DFT results

compound & space group & case & functional & remark & result & experimental value \\
\hline
parkerite-type Pd3Bi2Se2 & - & conduction-band electrons & r2SCAN + spin-orbit coupling & The undoped crystal's own electrons and holes change the coefficient by 10 μV/K or more up to 10²¹ per cm³ at 300 K, up to 10²¹ at 600 K and up to 10²¹ at 900 K, and the second set's often at heavier doping and lower temperature too. Those values hang on the overlap, and on giving electrons and holes the same relaxation time. r2SCAN can close a real gap. HSE06 gives these bands no gap & S at carrier concentration 1e+18 cm⁻³ and T = 900 K -13 uV/K; S at carrier concentration 1e+19 cm⁻³ and T = 900 K -13 uV/K; S at carrier concentration 1e+20 cm⁻³ and T = 900 K -13 uV/K; S at carrier concentration 1e+21 cm⁻³ and T = 900 K -6 uV/K & - \\
Ag3PS4 & Pmn21 & - & r2SCANh & - & calculated smallest direct gap 2.18 eV; crystallographic density Dx 4.65 g/cc & band gap 2.43 eV (powder, diffuse reflectance) \\
ReTcS4 & P-1 & - & r2SCAN+rVV10 & - & exfoliation energy 21.4 meV/Å²; exfoliation energy 64 meV per atom; IE (monolayer) 6.16 eV & - \\
V2WRh & P4/mmm & - & PET-OMat-S (machine-learned potential) & - & minimum optical phonon frequency ω_min at the Γ point (imaginary modes negative) 120.5 cm⁻¹ & - \\
Au5In2 & C2/c & - & r²SCAN & - & bare plasma frequency ωpl 6.74 eV; RMS Fermi velocity 11.2 ×10⁵ m/s; ρλ 12.6 ×10⁻¹⁶ Ω m²; minimum plasma energy ħω_p 6.42 eV; highest plasma frequency ωp in any direction 7.01 eV; resistivity–mean free path product along the best axis 11.5 ×10⁻¹⁶ Ω m² & - \\
Hf3Zr2Si4 & P21/c & - & r²SCAN & - & g(EF) 0.49 per eV per atom & - \\
LaYS3 & Pnma & at 300 K & r2SCAN+rVV10 & - & median free path of the heat carriers 8.7 nm; median speed of heat-carrying phonons 2.0 km/s; median phonon lifetime (heat-carrying modes) 4.5 ps & - \\
AgBi2F11 & Ibam & - & r²SCAN & - & average atomic basin volume of silver from Bader analysis 16.0 Å^3; average atomic basin volume of bismuth from Bader analysis 12.0 Å^3; average atomic basin volume of fluorine from Bader analysis 14.9 Å^3 & - \\
CaMgIn & I4/mmm & - & r²SCAN & - & Im ε_inter at ħω = 3 eV 6.8; Im ε_inter at ħω = 5 eV 3.8 & - \\
VBr2Cl & Cmcm & - & r2SCAN+U+rVV10 & - & electron effective mass along the a axis 5.7 m_e; effective mass of electrons along the crystallographic b axis 6.8 m_e; electron mass parallel to the c-axis 15 m_e & - \\
Mg2Ni5B2As & P4/mbm & - & r²SCAN & - & Fermi-level DOS projected onto Ni 3d orbitals (per eV per Ni atom) 0.54; Fermi-level DOS projected onto B 2p orbitals (per eV per B atom) 0.39; Fermi-level DOS projected onto As 4s orbitals (per eV per As atom) 0.047; Fermi-level DOS projected onto As 4p orbitals (per eV per As atom) 0.28 & - \\
SiO2 & Imma & - & r2SCAN + spin-orbit coupling & - & spin splitting of the valence band 0.00 meV; linear-in-k valence-band spin-splitting parameter 0.00 eV Å; magnitude of the conduction-band spin splitting 0.00 meV; conduction-band spin-splitting coefficient α 0.00 eV Å & - \\
Cr2TiTe6 & C2/m & - & r2SCAN+rVV10 & - & logarithmic volume derivative of the magnetic moment 0.38; inverse volume compressibility 31.6 GPa & - \\
ScPd7Ge2 & I4/mmm & - & r²SCAN & - & Im ε_inter at ħω = 3 eV 13; Im ε_inter at ħω = 5 eV 7.1 & - \\
Ni4Rh4Ga & I4/mmm & - & r²SCAN & - & shear modulus 94.1 GPa; E-modulus 246 GPa; Poisson ratio 0.31; crystallographic density Dx 10.6 g/cc; inverse volume compressibility 212 GPa; A^U 0.76 & - \\
ZnV2O2F8 & P-1 & - & r2SCAN+rVV10 & - & effective electron mass along a direction 8° from [010] 7.0 m_e; electron eff. mass (11° off the (100) normal) 29 m_e & - \\